First-principles data

YCo2P2 in I4/mmm; HSE12s; total magnetic moment per atom 0.46 Bohr magnetons per atom
BiSbAs in C2/m; r2SCAN+rVV10; Bi 6s electron count per atom (filled states) 1.9; barycentre of the filled part of the Bi 6s band referenced to the Fermi energy -11.18 eV; Bi 6p electron count per atom (filled states) 2.9; barycentre of the filled part of the Bi 6p band referenced to the Fermi energy -3.35 eV; Sb 5s electron count per atom (filled states) 1.8; barycentre of the filled part of the Sb 5s band referenced to the Fermi energy -9.55 eV
MgZnGa2 in P4/mmm; r2SCAN with the coupling to phonons; linear specific heat coefficient at the r2SCAN level 4.91 mJ/(mol K²)
Na2Cr2SnS6 in C2/m; DFT (r2SCAN); Cr 3d electron count per atom (filled states) 4.7; band center ε_3d − E_VBM of occupied Cr states -1.63 eV; Sn 5s electron count per atom (filled states) 1.2; band center ε_5s − E_VBM of occupied Sn states -7.70 eV; Sn 5p electron count per atom (filled states) 2.0; S 3p electron count per atom (filled states) 4.8
InAl4As5 in I-4, (120) surface; r2SCAN+rVV10; surface IP 5.55 eV
Na2ReF6 in P42/mnm; DFT (r2SCAN); m_e* 44.00 mₑ
ZnGa4Al in C2/c; DFT (r2SCAN); partial DOS of Zn 3d states at E_F per eV and Zn atom 0.012; partial DOS of Ga 4s states at E_F per eV and Ga atom 0.093; partial DOS of Ga 4p states at E_F per eV and Ga atom 0.33; partial DOS of Al 3p states at E_F per eV and Al atom 0.24
tantalum diselenide (TaSe2) in Pm; hybrid DFT (HSE06); calculated direct band gap 0.59 eV
RhSbTe in P2_13; DFT (r2SCAN); bulk modulus B 113 GPa
FePd9Ag2 in P4/mmm; DFT (r2SCAN); Fe 3d electron count per atom (filled states) 6.3; barycentre of the filled part of the Fe 3d band referenced to the Fermi energy -4.12 eV; Pd 4d electron count per atom (filled states) 9.3; barycentre of the filled part of the Pd 4d band referenced to the Fermi energy -2.52 eV; Ag 4d electron count per atom (filled states) 9.8; barycentre of the filled part of the Ag 4d band referenced to the Fermi energy -4.33 eV
Mg2AgAuGa in P2_1/m; DFT (r2SCAN); spectral position of the reflectivity minimum 550 nm; reflectance at the dip 62 %
C6H16Br6N4O4Re in P-1; hybrid DFT (HSE06); calculated direct band gap 3.32 eV
GeSeS in Pmm2, at 600 K; r2SCAN+rVV10; median free path ℓ of the phonons that carry heat 17 nm; median velocity of the phonons responsible for heat conduction 3.6 km s⁻¹; median lifetime of heat-carrying phonons 4.8 ps
TaAg2 in Cmcm; r2SCAN+SOC; density of states within about 0.2 eV of the Fermi energy 0.555 states/eV per atom
ScAuGe in P63mc; DFT (r2SCAN); atomic volume 18.7 Å^3/atom; vs expt.: volume = 18.34 Å³/atom (diffraction)
substitutional In on the Si site at the C49-TiSi2(131)/Si(111) interface, at a coverage of 1.3 × 10¹⁴ atoms cm⁻²; hybrid DFT (HSE06) (remark: a nearly equal site gives another shift; an idealized interface; the same calculation in r2SCAN failed its lab check); electron Schottky barrier height 0.57 eV; Schottky barrier height for holes 0.58 eV